Computed values

| compound | space group | system | theory | remark | result | experiment |
|---|---|---|---|---|---|---|
| herzenbergite (stannous sulfide) | - | - | HSE06 | - | computed least direct gap 1.48 eV | smallest direct gap = 1.3 eV (alpha-SnS, orthorhombic Pnma, single crystal, 300 K, spectroscopic ellipsometry) |
| W14O37N | Pmmm | no spin | r2SCAN | - | density 7.53 g/cm³; cohesive energy 6.46 eV/atom; states at Fermi level 0.214 per eV per atom | - |
| tetragonal barium neptunium molybdenum oxide (Ba$_{2}$NpMoO$_{6}$) | I4/m, No. 87 | - | r2SCAN+U | - | computed band gap 1.12 eV | - |
| AgGaOS | P21/c | electrons | HSE06 + SOC | - | Seebeck coefficient at 300 K (doping 1e+18 per cm³) -339 μV/K; Seebeck coefficient at 300 K (doping 1e+20 per cm³) -45 μV/K | - |
| M-terbium orthotantalate | - | Tb$_{Ta}$ center, optimal growth conditions for forming the defect | r2SCAN with HSE06 band edges | further charges may be stable | formation energy with Fermi level in mid gap 0.21 eV | - |
| monoclinic Co-Sn compound Co$_{7}$Sn$_{8}$ | P2/m, No. 10 | - | r2SCAN | - | elastic constant (C11) 201 GPa; elastic constant (C12) 85.0 GPa; elastic constant (C13) 64.1 GPa; elastic constant (C22) 200 GPa; elastic constant (C23) 80.6 GPa; elastic constant (C33) 175 GPa | - |
| marcasite-type CuSe$_{2}$(010)/monoclinic Cu$_{2}$GeS$_{3}$(010) | - | - | r2SCAN+rVV10 with HSE06 band edges | this method failed a lab check: a barrier's change between two metals on one substrate | electron barrier 0.662 eV; hole barrier 0.568 eV | - |
| ZrNbGa | P63/mmc | - | r2SCAN | - | volume 18.3 Å³/atom | - |